Simulation summary

Rh₄NiPtAl₆ (space group No. 139) was studied in DFT (r2SCAN), where its formation energy from the elements equals -1.04 eV/atom.
a Sr₂YRhO₆(101̄) slab (space group No. 14) (O-terminated, with O and O beneath) was studied in DFT (r2SCAN), where its γ_surf equals 1.27 J/m².
CrAs (space group No. 62) was studied in rVV10, where its μ_spin(Cr) equals 2.13 Bohr magnetons and its μ_spin(As) equals 0.01 Bohr magnetons. When CrAs (Pnma) is measured, the ordered moment is 1.7 μB (orthorhombic MnP-type, powder, for Cr, neutron diffraction).
KCu₂H₃ (space group No. 63) was studied in r2SCAN shifted to the HSE06 gap, where its static refractive index n(0) equals 2.12, its ε∞ equals 4.51, its RI at 589 nm equals 2.31, its birefringence in the long-wavelength limit equals 0.476, its birefringence at 589 nm equals 0.659 and its V-number equals 6.5.
Within DFT (r2SCAN), a random alloy of B0.927Ga0.073As (space group F-43m) is found to have a mixing energy per atom (ΔE_mix) of 52.4 meV/atom, a ΔH_mix/[x(1 − x)] of 1.553 eV per shared site, a ρ of 5.24 g/cm3 and a unit-cell volume increase over the Vegard value of 0.1 %.
Within DFT (r2SCAN), Mo3Pd (space group Pm-3n) (on the lattice of Nb3Pd) is found to have a near-Fermi-level density of states (DOS, window half-width ≈ 0.2 eV) of 1.167 states/eV per atom.
Within DFT (r2SCAN), BaPdGa₂Ge (space group No. 107) is found to have a mean net atomic charge of Ba from Bader analysis of 1.24 e, a mean net atomic charge of Pd from Bader analysis of -0.88 e, a mean net atomic charge of Ga from Bader analysis of 0.17 e and a mean net atomic charge of Ge from Bader analysis of -0.71 e.
MoPdP₂ (space group No. 194) was studied in DFT (r2SCAN), where its volume-normalised absorption cross-section of a small spherical particle in water over 400–700 nm equals 11 μm²/μm³ and its volume-normalised absorption cross-section of a small spherical particle in water over 700–1350 nm equals 4.9 μm²/μm³.